According to r²SCAN, Ba2 Ge1 (#62) has an atomic volume of 39 Å^3/atom. Experimentally, it has a volume of 38.42 Å³/atom (diffraction).
At the r²SCAN level, N4 Sr1 W1 Zn2 (#121) shows a 11 component of the elastic stiffness tensor in Voigt notation of 238 GPa, a 12 component of the elastic stiffness tensor in Voigt notation of 108 GPa, a 13 component of the elastic stiffness tensor in Voigt notation of 99.3 GPa, a 33 component of the elastic stiffness tensor in Voigt notation of 104 GPa, a 44 component of the elastic stiffness tensor in Voigt notation of 60.7 GPa and a 66 component of the elastic stiffness tensor in Voigt notation of 53.6 GPa.
According to DFT-LDA, C6H4F4Br2N2 (P-1) (remark: doubtful: it includes the strain energy of another functional's geometry) has an E_form of -0.6 eV/atom.
At the r²SCAN level, Ba2 Cu5 Pt5 (#47) shows a density of states at the Fermi level with spin-orbit coupling of 0.32 per eV per atom.
According to r²SCAN with HSE06 band edges, O replacing N in Mg1 N2 Zn2 (#164) (at the chemical potentials of the host's decomposition phases) (remark: further charges may be stable) has an E_form (E_F at midgap) of 0.80 eV.
According to r²SCAN with HSE06's shift, a-Zn0.78Ga0.15In0.07O1.11 (remark: a learned potential made the glass) has a refractive index (633 nm) of 2.045.
According to DFT-LDA, Br2 Cl4 Cs2 Sn1 (#139) has a computed band gap of 2.0 eV.
According to r²SCAN, Ni4 Rh3 (#139) has a 3d-projected local density of states at the Fermi level per eV per nickel atom of 0.94 and a 4d-projected local density of states at the Fermi level per eV per rhodium atom of 0.90.
According to r²SCAN+U, Li2 Mo1 O8 P2 (#9) has a Mo magnetic moment of 1.10 μB.
At the HSE06+BSE level, B1 calcium oxide (+3% [110]/[001] shear strain) shows a binding energy of the lowest zero-momentum exciton of 0.479 eV, a photon energy of the first optically allowed exciton resonance of 5.088 eV and a BSE refractive index at 589 nm of 2.025. As measured, unstrained CaO (Fm-3m) has a refractive index of 1.838 (free lime in clinker).
At the r²SCAN level, As1 Fe1 Ta1 (#62) shows a density of states at the Fermi energy of 0.54 per eV per atom.
According to r²SCAN, Ru2 Sn1 Ta1 (#139) has a plasma frequency of 4.07 eV, a √⟨v_F²⟩ of 5.52 ×10⁵ m/s, an electrical resistivity times electron MFP of 16.5 ×10⁻¹⁶ Ω m², a minimum unscreened plasma frequency of 1.68 eV, a highest plasma frequency ω_p in any direction of 6.64 eV and a ρ_0λ along the best axis of 6.22 ×10⁻¹⁶ Ω m².
At the PET-OMat-S (machine-learned potential) level, C5 Si2 Ti1 W2 (#156) shows an atomic volume of 12 Å^3/atom.
At the r²SCAN level, V4 W1 Zr1 (#216) shows a relative change in magnetic moment per unit volumetric strain, (dM/M)/(dV/V) of 10.1 and a bulk modulus under hydrostatic loading of 193 GPa.
At the r²SCAN level, Ca1 Ge1 O8 P2 (#12) shows a closest P–O contact distance of 1.50 angstrom, a closest Ge–O contact distance of 1.82 angstrom and a closest Ca–O contact distance of 2.38 angstrom.
At the r²SCAN level, Al1 Sc1 Zn11 (#12) shows a principal component of the electric field gradient at the scandium site of 0.46 ×10²¹ V/m², an EFG asymmetry (Sc) of 0.01, an unsigned quadrupole coupling constant (QCC) of Sc of 2.46 MHz, a highest NQR transition frequency for Sc of 0.526 MHz, a principal component of the electric field gradient at the aluminum site of -0.46 ×10²¹ V/m² and an EFG asymmetry (Al) of 0.20.
At the PET-OMAD-S (machine-learned potential) level, ReOs7 (P-6m2) shows a transverse elastic wave velocity in the polycrystal of 3.156 km s⁻¹ and a Θ_D (elastic) of 433.5 K.
At the r²SCAN level, Ca2 Hf1 O4 (#55) (remark: without LO-TO splitting) shows a highest phonon wavenumber at q = 0 (without LO–TO splitting) of 665 cm-1.
At the r²SCAN+rVV10 level, Cu1 Sb1 Se4 Zn2 (#121) shows a valence-band separation E_v1 − E_v2 of 0.88 eV.
According to first-order quasi-harmonic phonons in HSE06 (with r²SCAN's k-mesh correction), zinc-blende gallium phosphide (#216) has a max. CLTE in any direction (300 K, HSE06) of 4.9 ppm/°C.
At the r²SCAN+rVV10 level, the (011) surface of K2NaAlP2 (Ibam) (ending in P over K) shows an E − E_VBM of occupied surface states of 0.15 eV, an empty surface state depth below E_C of 0.39 eV and a tensile surface stress τ averaged over in-plane directions of 0.1 N/m.
At the HSE level, Li replacing Cd in Cd3 Mg1 O4 (#215) shows a (+/-) charge transition level above the VBM of 0.62 eV and a (+/-) charge transition level below the CBM of 1.21 eV.
According to r²SCAN, Ba1 Ca2 Mg9 (#166) (remark: metallic, and in good metals electrons carry most of the heat) has a K/G of 1.50, a compressional wave velocity of 5.24 km s⁻¹, a transverse acoustic velocity of 3.12 km s⁻¹, an average sound velocity of 3.45 km s⁻¹, a Debye temperature θ_D of 336 K and a minimum phonon thermal conductivity of 0.68 W/mK.
At the WC level, Pt1 Si4 (#68) (at 2.5 gigapascals) shows a density of states within about 0.2 eV of the Fermi energy of 0.114 states/eV per atom.
According to r²SCAN with HSE06's shift, amorphous Hf60Ti35Lu5 oxide (remark: a learned potential made the glass) has a computed Tauc band gap of 4.289 eV and a refractive index (633 nm) of 2.191.
According to r²SCAN+rVV10 shifted to the HSE06 gap, Sr2SnGeSe4 (P2/m) has a computed offset of the absorption onset above the band gap of 0.47 eV, an optical absorption edge at 10 μm⁻¹ (direct transitions only) of 2.78 eV, a direct absorption coefficient at 589 nm of 1.6 per μm and a theoretical maximum power conversion efficiency of a 0.5 μm thick solar cell from direct absorption of 19.1 %.
According to r²SCAN+rVV10, P-6m2 WN(10-12) on Cmc21 BaZnF4(010) (remark: this method failed a lab check: work of separation) has a W_sep of 0.94 J/m^2.
According to r²SCAN, Ca1 Li1 Mg1 N3 Si1 (#12) (600 K) has a phonon thermal conductivity along the a axis of 3.5 W/mK, a κ_lat (b axis) of 2.8 W/mK and a κ_lat (c axis) of 3.3 W/mK.
At the r²SCAN with HSE06 band edges level, B on Si's site in CaAlSiO4F (C2/c) (in the growth that favours it most) (remark: further charges may be stable) shows a ΔE_f(q = 0) with the Fermi energy at the VBM of 2.71 eV and a ΔE_f(q = -1) with the Fermi energy at the VBM of 4.43 eV.
According to r²SCAN+rVV10, amorphous Nb58Zr18Te24 oxide (remark: a learned potential made the glass) has an average Nb Born effective charge Z* of 6.16 e, an average O Born effective charge Z* of -2.45 e, an average Te Born effective charge Z* of 4.42 e and an average Zr Born effective charge Z* of 5.67 e.
At the HSE06+SOC level, hole carriers in Ba1 Bi2 Se4 (#63) shows a S at carrier concentration 1e+18 cm⁻³ and T = 300 K of 513 μV/K, a S at carrier concentration 1e+19 cm⁻³ and T = 300 K of 330 μV/K, a S at carrier concentration 1e+20 cm⁻³ and T = 300 K of 189 μV/K and a S at carrier concentration 1e+21 cm⁻³ and T = 300 K of 60 μV/K.
According to r²SCAN+SOC, RbBaMnS4 (P21/m) has an orbital magnetic moment of manganese with spins along the b axis of -0.007 μB.